Computed values

Compound, Space group, Method, Average volume per atom [Å^3/atom], measured
LiGaS2, I-42d, B3LYP, 20.7, LiGaS2 (Pna21): volume = 19.90 Å³/atom (diffraction)